Computed values

1. zircon-type LuPO₄: HSEsol ΔH_f -3.24 eV atom⁻¹; vs measured: formation enthalpy -1956 kJ/mol (powder, 298.15 K, oxide-melt solution calorimetry)